r²SCAN+U gives CoSO4 (Cmcm) a phonon free energy F<sub>ph</sub>(50 K) of 92 meV atom⁻¹, a phonon free energy F<sub>ph</sub>(100 K) of 91 meV atom⁻¹, a phonon free energy F<sub>ph</sub>(200 K) of 83 meV atom⁻¹, a phonon free energy F<sub>ph</sub>(298 K) of 70 meV atom⁻¹, a phonon free energy F<sub>ph</sub>(600 K) of -4 meV atom⁻¹ and a phonon free energy F<sub>ph</sub>(1000 K) of -153 meV atom⁻¹.
r2SCAN predicts that wurtsalt ZnZrN<sub>2</sub> (P3m1) has a formation enthalpy of -1.12 eV per atom.
r2SCAN predicts that Ca<sub>6</sub>Zn<sub>2</sub>O (P2<sub>1</sub>/c) has an elastic constant C<sub>46</sub> of -0.6 GPa.
r2SCAN predicts that PuMnGe (P63/mmc) has a distance between the nearest manganese and germanium atoms of 2.62 angstrom and a distance between the nearest plutonium and manganese atoms of 3.09 angstrom.
PBEsol gives MoTa3Nb2C3 (P3m1) a lowest optical phonon frequency at Γ (imaginary shown as negative) of 58.61 cm⁻¹, a phonon resistivity ρ<sub>ph</sub> perpendicular to c at T = 300 K of 21.44 uOhm cm, a 300 K lattice-scattering resistivity along c of 18.93 uOhm cm, an electron-phonon coupling constant λ of 0.221 and an electronic MFP λ<sub>e</sub> (T = 300 K) of 12.19 nm.
r2SCAN gives Lu<sub>2</sub>Mn<sub>3</sub>Si (R-3m) a maximum local magnetic moment of 3.54 μ_B, a spontaneous magnetization of 0.00 T, an abs((N_↑ − N_↓)/(N_↑ + N_↓)) at E<sub>F</sub> of 0.00 % and an energetic preference for ferromagnetism over the lowest-lying alternative ordering of -116 meV per magnetic atom.
r2SCAN predicts that V<sub>2</sub>PdPt<sub>9</sub> (P4/mmm) has a formation enthalpy of -0.40 eV per atom.
PBEsol gives FeS (P-6m2) (remark: not the ground state) an isotropic aggregate V<sub>P</sub> of 5.499 km s⁻¹, a S-wave velocity of the polycrystalline material of 3.009 km s⁻¹ and an elastic Debye temperature θ<sub>D</sub> of 427.9 K. When FeS (tetragonal anti-PbO type, P4/nmm) is measured, the Debye temperature is 257 K (single crystal, calorimetric, relaxation calorimetry).
r2SCAN gives Bi<sub>2</sub>B<sub>8</sub>O<sub>15</sub>(100) (P-1) (outermost layer BiB<sub>2</sub>O<sub>7</sub>, subsurface BO, from the bulk band edges) a surface EA of 2.25 eV.
PBEsol predicts that K<sub>3</sub>SH (Pm-3m) has a conduction-band effective mass of 0.48 mₑ.
r2SCAN predicts that Zr<sub>2</sub>VNi (P4/mmm) has a formation enthalpy of -0.16 eV per atom.
r²SCAN with HSE06 band edges predicts that a MoSi<sub>2</sub> contact to InAlP<sub>2</sub>(110) (remark: this method failed a lab check: a barrier's change between two contacts on one III–V crystal; this method failed a lab check: a barrier's change between two nitrides or other such compounds on Si or Ge) has an E<sub>c</sub> − E<sub>F</sub> at the interface of 1.00 eV and an E<sub>F</sub> − E<sub>v</sub> at the interface of 1.23 eV.
r2SCAN predicts that Hf<sub>2</sub>RuAu<sub>3</sub> (P4mm) has a Hf 5d projected DOS at the Fermi level (states/eV per Hf atom) of 0.27, a Ru 4d projected DOS at the Fermi level (states/eV per Ru atom) of 0.20 and an Au 5d projected DOS at the Fermi level (states/eV per Au atom) of 0.025.
r²SCAN and r²SCAN+rVV10 predicts that BaLa<sub>2</sub>Ge<sub>2</sub>S<sub>8</sub> (Cc) has an electronic part of the relative permittivity (ε<sub>el</sub>) of 5.24, an ionic contribution to the dielectric constant of 6.42, an index of refraction (n) of 2.29, a linear birefringence of 0.063, a reflectance R (hν < E<sub>g</sub>) of 0.154 and an electronic dipole polarizability of 46.8 Å³ per formula unit.
HSE06 gives CaRhP (P6<sub>3</sub>/mmc) an electronic density of states near the Fermi level (within about 0.2 eV) of 0.574 states/eV per atom.
r2SCAN predicts that NaNdO2 (I41/amd) has a B/G of 2.02, a speed of longitudinal sound waves of 5.37 km s⁻¹, a transverse elastic wave velocity v<sub>t</sub> of 2.93 km s⁻¹, a mean sound speed of 3.27 km s⁻¹, a Debye temp. of 391 K and a κ<sub>ph</sub>,min of 1.0 W m⁻¹ K⁻¹.